DFT results

Cu₃BrCl₂ (I-4m2) | r²SCAN+rVV10 | compression modulus: 58 GPa
Ni2Si (P-62m) | DFT (r2SCAN) | density: 7.51 g/cm3 | E_hull (compound itself excluded from the hull): -37 meV/atom | crystal binding energy relative to isolated atoms: 5.18 eV/atom | density of states at the Fermi energy: 0.30 per eV per atom; vs lab value: Ni2Si (Pnma): density = 7.2 g/cm³ (290 K)
AlBP₂ (P3m1), +0.5% biaxial strain parallel to (11-20) | DFT-PBEsol (remark: doubtful: the gap is so narrow that the bands may be inverted) | hole effective mass mh* harmonically averaged over directions: 0.406 m_e
Mn₂NdGe₂ (I4/mmm) | DFT (r2SCAN) | cell volume per atom: 19.0 Å³/atom
antiperovskite CdNi₃C | DFT (r2SCAN) | phonon-limited resistivity at room temperature along the most conductive direction (r2SCAN): 92.73 μΩ-cm
Bi₂Ni₂ZrMg (P-4m2) | r²SCAN+rVV10 | cell volume per atom: 19.8 Å³/atom
cubic Mg₂Si, uniaxial strain ∥ [111]: -2.4% | DFT-PBEsol | lowest q = 0 optical phonon frequency ν_opt (minus sign if imaginary): 261.3 1/cm
LaMg2Ag2 (I4/mmm) | DFT (r2SCAN) | density: 5.60 g/cm3 | E_hull (compound itself excluded from the hull): 19 meV/atom | crystal binding energy relative to isolated atoms: 2.85 eV/atom | density of states at the Fermi energy: 0.73 per eV per atom
SnICl (P6₃mc) | r²SCAN+rVV10 | cell volume per atom: 34.7 Å³/atom
Zn₃Y₂Si (P3m1) | DFT-PBEsol | resistivity ρ at 300 K: 45.3 μΩ-cm
cubic SnBaO₃ (Pm-3m) | DFT-PBE | longitudinal sound velocity vl (polycrystalline): 6.096 km/s | polycrystalline transverse sound velocity: 3.689 km/s | θD^el: 492.9 K; vs lab value: longitudinal speed of sound = 6373 m/s (cubic, ceramic, about 95% dense, ultrasonic pulse-echo), transverse speed of sound = 3333 m/s (cubic, single crystal, 298 K, flux-grown), Debye temperature = 522 K (cubic, ceramic, from elastic constants, about 95% dense, ultrasonic pulse-echo)
MnSO₄ (Cmcm) | r²SCAN+U | largest site-resolved magnetic moment: 4.25 Bohr magnetons | volume magnetization μ0M: 0.00 T | ferromagnetic stabilization energy relative to the lowest competing magnetic order: -5 meV per magnetic atom; vs lab value: ordered moment = 4.8 μB (orthorhombic, for Mn, 4.2 K)
HgRuCsAs (P4/nmm) | phonons alone in PBEsol, at 300 K | electron mean free path λ (300 K): 6.0 nm
KAuCl3 (C2/m) | hybrid DFT (HSE06) | computed direct band gap: 1.40 eV
hexagonal Na₃Sb (P6₃/mmc), -2% biaxial strain parallel to (0001) | DFT (r2SCAN) (remark: doubtful) | c: 9.491 Å | out-of-plane strain ε⊥ for the (0001) orientation: 0.175 %; vs lab value: unstrained Na3Sb (α, hexagonal, P63/mmc): a = 5.36, c = 9.5 Å
AlBN₂ (Cm), +0.5% biaxial strain parallel to (001) | rev-vdW-DF2 | computed minimum direct band gap: 3.467 eV
AlPO₄ (P2₁) | DD-r²SCANH | computed VBM–CBM gap: 10.62 eV; vs lab value: AlPO4 (phase not stated): optical gap = 8.1 eV
ZrAsTe (P4/nmm) | r²SCAN+rVV10 | net magnetization: 0.00 μB per atom
zinc-blende ZnS (F-43m), +1.5% biaxial strain parallel to (001) | DFT-PBEsol | lowest q = 0 optical phonon frequency ν_opt (minus sign if imaginary): 272.4 1/cm | Tr(κL)/3 at room temperature: 41.31 W m⁻¹ K⁻¹ | lattice contribution to the thermal conductivity normal to the c axis at room temperature: 41.78 W m⁻¹ K⁻¹ | c-axis component of the lattice thermal conductivity tensor at room temperature: 40.37 W m⁻¹ K⁻¹ | mean κ_lat of the monoisotopic crystal at room temperature: 47.16 W m⁻¹ K⁻¹; vs lab value: ZnS (cubic, F-43m): thermal conductivity = 27 W/(m K) (single crystal, undoped); unstrained ZnS (F-43m): thermal conductivity = 27 W/(m K) (300 K); unstrained ZnS (zincblende, F-43m): thermal conductivity = 0.26 W/(cm K) (300 K)
ordered Si₀.₅Sn₀.₅ (P-6m2), +1.5% biaxial strain parallel to (0001) | MS2 | cell volume per atom: 27.6 Å³/atom
ZnMgSSe (P3m1), at p = 6 GPa | DFT-PBEsol | lowest q = 0 optical phonon frequency ν_opt (minus sign if imaginary): 40.10 1/cm | Tr(κL)/3 at room temperature: 6.240 W m⁻¹ K⁻¹ | lattice contribution to the thermal conductivity normal to the c axis at room temperature: 6.672 W m⁻¹ K⁻¹ | c-axis component of the lattice thermal conductivity tensor at room temperature: 5.377 W m⁻¹ K⁻¹ | mean κ_lat of the monoisotopic crystal at room temperature: 6.443 W m⁻¹ K⁻¹
Al₂Ru (I4/mmm) | DFT-PBE (remark: doubtful: it includes the strain energy of another functional's geometry) | ΔEf: -0.66 eV/atom
TiSi3C4 (P-4m2), +1% biaxial strain in the (001) plane | DFT-PBEsol | cell volume per atom: 11.1 Å³/atom
VLiO₃ (P2₁/m) | r²SCAN+rVV10 | density: 3.33 g/cm3 | crystal binding energy relative to isolated atoms: 5.56 eV/atom; vs lab value: VLiO3 (C2/c): density = 3.005 g/cm³ (single crystal, Archimedes)
HgTaS2 (P-6m2) | vdW-DF-cx | cell volume per atom: 21.0 Å³/atom
rhombohedral NbKO₃, at p = 6 GPa | DFT-PBEsol | CBM effective mass: 0.51 m_e
Bi₈Mn₇ (P-3m1) | r²SCAN+rVV10 | density: 9.29 g/cm3 | E_hull (compound itself excluded from the hull): 26 meV/atom | crystal binding energy relative to isolated atoms: 2.99 eV/atom | density of states at the Fermi energy: 0.33 per eV per atom
Cs2TiCl6 (Fm-3m), +1.6% biaxial strain in the (001) plane | PBE0 | computed minimum direct band gap: 4.344 eV
B2 MgAg (Pm-3m) | DFT-PBEsol | cell volume per atom: 17.7 Å³/atom; vs lab value: volume = 16.85 Å³/atom (diffraction)
Ca2SiB7 (Cmmm) | DFT (r2SCAN) | ΔEf: -0.40 eV/atom
Sc₅B₆ (P-6m2) | DFT (LDA) | largest site-resolved magnetic moment: 0.22 Bohr magnetons | volume magnetization μ0M: 0.04 T | spin polarization ratio at the Fermi energy (absolute value): 14 % | ferromagnetic stabilization energy relative to the lowest competing magnetic order: 0.0 meV per magnetic atom
BiAs (C2/m) | PET-OMAD-S (machine-learned potential) | cell volume per atom: 27.3 Å³/atom